Simulation summary

compound; symmetry; system; expt.; functional; remark; result
Ag5Cu intermetallic; P-3m1; -; -; PBEsol; -; phonon-limited resistivity at 300 K 2 μΩ cm
Hf6NbSn2 intermetallic; P-62m; -; -; r2SCAN; -; "plasma frequency 2.35 eV; rms Fermi velocity 3.16 ×10⁵ m/s; resistivity times mean free path 30.1 ×10⁻¹⁶ Ω m²; lowest plasma frequency 1.78 eV; highest plasma frequency 3.20 eV; resistivity times mean free path along best axis 16.3 ×10⁻¹⁶ Ω m²"
calcium scandium copper silicide CaSc2Cu4Si4; Immm; -; -; r2SCAN; -; "absorption of a small sphere in water (400 to 700 nm) 12 μm²/μm³; absorption of a small sphere in water (700 to 1350 nm) 5.4 μm²/μm³"
francium iron vanadium fluoride FrFeVF6; Imma; -; -; HSE06; -; "sizes of the largest moments within atomic spheres (Fe) 3.45 μB; sizes of the largest moments within atomic spheres (V) 1.53 μB"
calcium antimonide Ca3Sb2; P-3m1; -; -; r²SCAN+rVV10 and r²SCAN; -; "electron Frohlich coupling 1.08; electron polaron binding 26 meV; electron polaron mass 0.72 m_e; hole Frohlich coupling 0.952; hole polaron binding 23 meV; hole polaron mass 0.47 m_e"
cesium manganese oxide Cs2MnO3; Cmce; -; -; r²SCAN+U; the magnetic order is undecided; "largest atomic moment 2.50 μB; magnetisation 0.27 T; lead of parallel spins over the best other order 0.0 meV per magnetic atom"
high-pressure orthorhombic FeP4; -; -; -; r2SCAN; without LO-TO splitting; highest zone-center phonon frequency 523 cm-1
silver bismuth gallium sulfide Ag2BiGaS4; I-42m; -; -; LAK; doubtful: it includes the strain energy of another functional's geometry; formation energy -0.5 eV/atom
Ni6Ge2B; P-62m; -; -; r2SCAN; -; states at the Fermi level 0.48 per eV per atom
VMn3 intermetallic; Pm-3m; -; -; PBEsol; -; formation energy 0.0 eV/atom
cesium tin oxide Cs2Sn2O3; I213; -; -; r²SCAN+rVV10; -; formation energy -1.6 eV/atom
strontium iridium boride SrIr2B2; Fddd; CB electrons; -; r²SCAN+SOC; The undoped crystal's own electrons and holes change the coefficient by 10 μV/K or more up to 10²¹ per cm³ at 300 K, up to 10²¹ at 600 K and up to 10²¹ at 900 K, and the second set's often at heavier doping and lower temperature too. Those values, of which some even have their sign reversed, hang on the overlap, and on giving electrons and holes the same relaxation time. r2SCAN can close a real gap. HSE06 gives these bands no gap; "Seebeck coefficient at 300 K (doping 1e+18 per cm³) 17 μV/K; Seebeck coefficient at 300 K (doping 1e+19 per cm³) 17 μV/K; Seebeck coefficient at 300 K (doping 1e+20 per cm³) 16 μV/K; Seebeck coefficient at 300 K (doping 1e+21 per cm³) 10 μV/K"
Ni3Rh4Ir intermetallic; C2/m; -; -; r2SCAN; -; "log moment slope with log volume 2.36; hydrostatic bulk modulus 250 GPa"
Mg6ZnIn2 intermetallic; P42/mnm; -; -; r2SCAN; -; "quadrupole coupling size (In) 56.5 MHz; highest NQR line (In) 9.41 MHz"
sodium bismuth plutonium sulfide Na3BiPu2S6; C2/m; -; -; r2SCAN; -; mean electron effective mass 20.00 m_e
C11H10F3IN2O3S; P-1; -; -; r²SCAN+rVV10; -; computed band gap 3.5 eV
Ba2RuF8; C2/m; -; -; r2SCAN; -; "mean Bader basin volume (Ba) 24.5 Å³; mean Bader basin volume (Ru) 10.7 Å³; mean Bader basin volume (F) 16.3 Å³"
cobalt nitride Co4N; Pm-3m; +2.25% equibiaxial strain in (001), other strain components zero; Co4N (Pm-3m): ordered moment = 1.48 μB (film, for Co, 300 K, XMCD); GAM; -; "density of states within about 0.2 eV of the Fermi level 1.359 states/eV per atom; spin polarisation near the Fermi level -88.87 %; largest spin moment on one atom 2.032 μB; energy relative to the unstrained cell 13.36 meV/atom; mean in-plane stress, positive in tension 8.861 GPa"
CaFeSi2O6 hedenbergite; -; -; density = 3.53 g/cm³ (hedenbergite); r²SCAN+U; -; "energy above hull 0.0 meV/atom; density 3.64 g/cm³"
MnIn2IO8; Cmmm; -; -; r2SCAN; -; formation energy -1.3 eV/atom
Ca4In2O; I41/amd; neutral Ca vacancy, site 8e at 0 0.25 0.13, Ca-rich; -; r2SCAN; -; unrelaxed formation energy 1.52 eV
CsNCO; R3m; -; -; LDA; -; computed smallest direct gap 4.477 eV
Pd2Si; P-62m; -; resistivity = 18.9 μΩ cm (Fe2P type, single crystal, in the basal plane, 298 K), resistivity = 13.7 μΩ cm (Fe2P type, single crystal, along c, 298 K); r2SCAN; -; "resistivity at 300 K (a) 25 μΩ cm; resistivity at 300 K (c) 18 μΩ cm"
RhV3Te8; C2/m; -; -; r²SCAN+rVV10; -; computed band gap with spin-orbit coupling 0.00 eV